crystal	symmetry	case	method	remark	result	experiment
Tl2ZrS3	P21/m	-	r2SCAN+rVV10	-	CV at 50 K 61.8 J/(mol K); CV at 100 K 100.8 J/(mol K); CV at 200 K 132.0 J/(mol K); CV at 298 K 141.0 J/(mol K); CV at 600 K 147.6 J/(mol K); CV at 1000 K 148.8 J/(mol K)	-
TiNiCo₈Nb₂	P3m1, trigonal	-	PBEsol+DMFT	-	γ 62.15 mJ/(mol K²)	-
Au8ZnAl2	P-1	-	DFT (r2SCAN)	-	convex hull distance ΔE_hull 8 meV atom⁻¹; E_coh 3.50 eV per atom; total density of states (TDOS) at EF 0.22 per eV per atom; γ_band 5.6 mJ/(mol K²); mass density 14.94 g/cm³; formation energy with SOC -0.239 eV per atom	-
InNa₃Cl₆	P-31c, trigonal	-	r2SCAN+rVV10	-	vibrational entropy at 50 K 48 J/(mol K); vibrational entropy at 100 K 134 J/(mol K); vibrational entropy at 200 K 271 J/(mol K); vibrational entropy at 298 K 362 J/(mol K); vibrational entropy at 600 K 532 J/(mol K); vibrational entropy at 1000 K 658 J/(mol K)	-
CdAs₂	I4₁22, tetragonal	-	DFT (PBEsol)	-	softest optical mode frequency at q = 0 (negative if unstable) 49.94 cm-1; mean coefficient of linear thermal expansion at T = 300 K 7.243 ppm/K; Grüneisen parameter at 300 K 0.593; isobaric heat capacity Cp at T = 300 K 71.67 J/(mol K); entropy (298.15 K) 120.27 J/(mol K)	-
ZrTiSi	I4/mmm	-1.2% biaxial strain in the (001) plane	PBEsol+DMFT	-	γ 7.746 mJ/(mol K²)	-
Al₆FeSi₂	P-62m, hexagonal	(10-10) slab, 17.3 Å film	PBEsol+DMFT	-	γ 6.921 mJ/(mol K²)	-
VB₂	R-3m, rhombohedral	-	PBEsol+DMFT	-	γ 4.413 mJ/(mol K²)	VB2 (P6/mmm): Sommerfeld coefficient 3.99 mJ/(mol K²) (from the heat capacity, on a strongly textured, nearly single-crystalline sample)
MnCo₄Fe	P6/mmm, hexagonal	+1.2% uniaxial strain along [0001]	PBEsol+DMFT	-	γ 72.84 mJ/(mol K²)	-
non-crystalline Co₈₀P₂₀	-	-	DFT (r2SCAN)	a learned potential made the glass	vibrational contribution to the entropy at 300 K 3.33 k_B per atom; zero-point energy (ZPE) 41.1 meV atom⁻¹	-
IrNiSi	P4/nmm	-	PBEsol+DMFT	-	γ 7.263 mJ/(mol K²)	-
Au₅Ca₄Si₃	Cm, monoclinic	-	DFT (r2SCAN)	-	convex hull distance ΔE_hull 0.0 meV atom⁻¹; E_coh 4.05 eV per atom; total density of states (TDOS) at EF 0.37 per eV per atom; γ_band 10.6 mJ/(mol K²); mass density 8.25 g/cm³; formation energy with SOC -0.778 eV per atom	-
Cr4ZnGeN2	P-6m2	-	DFT (r2SCAN)	-	convex hull distance ΔE_hull 102 meV atom⁻¹; E_coh 3.96 eV per atom; total density of states (TDOS) at EF 0.54 per eV per atom; γ_band 10.16 mJ/(mol K²); mass density 6.62 g/cm³	-
Ti₃La	Cmmm, orthorhombic	on the lattice of LaSc3	PBEsol+DMFT	-	γ 36.772 mJ/(mol K²)	-
FeIr₃	Cmcm, orthorhombic	-1% biaxial strain in the (001) plane	PBEsol+DMFT	-	γ 16.732 mJ/(mol K²)	-
FeCeKS₃	Cmcm, orthorhombic	-	r2SCAN+rVV10	-	convex hull distance ΔE_hull 50 meV atom⁻¹; E_coh 4.81 eV per atom; total density of states (TDOS) at EF 0.19 per eV per atom; γ_band 2.70 mJ/(mol K²); mass density 3.66 g/cm³	-
RbCs₂As	P6₃/mmc, hexagonal	-	r2SCAN+rVV10	-	CV at 50 K 76.0 J/(mol K); CV at 100 K 92.8 J/(mol K); CV at 200 K 98.0 J/(mol K); CV at 298 K 98.8 J/(mol K); CV at 600 K 99.6 J/(mol K); CV at 1000 K 99.6 J/(mol K)	-
RuTl₃K₃O₈	C2/m, monoclinic	-	DFT (r2SCAN)	-	convex hull distance ΔE_hull 30 meV atom⁻¹; E_coh 3.71 eV per atom; total density of states (TDOS) at EF 0.11 per eV per atom; γ_band 3.8 mJ/(mol K²); mass density 6.53 g/cm³; formation energy with SOC -1.168 eV per atom	-
WLa₆O₁₂	R-3, rhombohedral	-	DFT (r2SCAN)	-	vibrational entropy at 50 K 38 J/(mol K); vibrational entropy at 100 K 129 J/(mol K); vibrational entropy at 200 K 312 J/(mol K); vibrational entropy at 298 K 456 J/(mol K); vibrational entropy at 600 K 756 J/(mol K); vibrational entropy at 1000 K 990 J/(mol K)	WLa6O12 (phase not stated): standard entropy 472 J/(mol K)
V₂TaS₆	P-1, triclinic	-	r2SCAN+rVV10	-	convex hull distance ΔE_hull 13 meV atom⁻¹; E_coh 5.19 eV per atom; total density of states (TDOS) at EF 0.14 per eV per atom; γ_band 2.97 mJ/(mol K²); mass density 4.53 g/cm³; formation energy with SOC -1.116 eV per atom	-
CrAlS₃	Cmc2₁, orthorhombic	-	r2SCAN+rVV10	-	CV at 50 K 15.0 J/(mol K); CV at 100 K 48.0 J/(mol K); CV at 200 K 89.5 J/(mol K); CV at 298 K 106.0 J/(mol K); CV at 600 K 119.5 J/(mol K); CV at 1000 K 123.0 J/(mol K)	-
Zn₂Sr₂Ge	C2/m, monoclinic	-	DFT (r2SCAN)	-	convex hull distance ΔE_hull 57 meV atom⁻¹; E_coh 2.52 eV per atom; total density of states (TDOS) at EF 0.37 per eV per atom; γ_band 4.35 mJ/(mol K²); mass density 4.64 g/cm³	-
Ni2Si3	P63/mmc	-	r2SCAN, harmonic	-	edge wavenumber ratio ν_high/ν_low for the first gap in the r2SCAN lattice vibration spectrum (1 in the absence of a gap) 1; phonon zero-point energy computed with the r2SCAN functional 49.9 meV atom⁻¹; DFT (r2SCAN) vibrational entropy at T = 298 K 111.5 J/(mol K)	-
Pd₄Mg₃Ca	P4/mmm, tetragonal	-	DFT (r2SCAN)	-	convex hull distance ΔE_hull 44 meV atom⁻¹; E_coh 3.61 eV per atom; total density of states (TDOS) at EF 0.33 per eV per atom; γ_band 6.24 mJ/(mol K²); mass density 6.54 g/cm³	-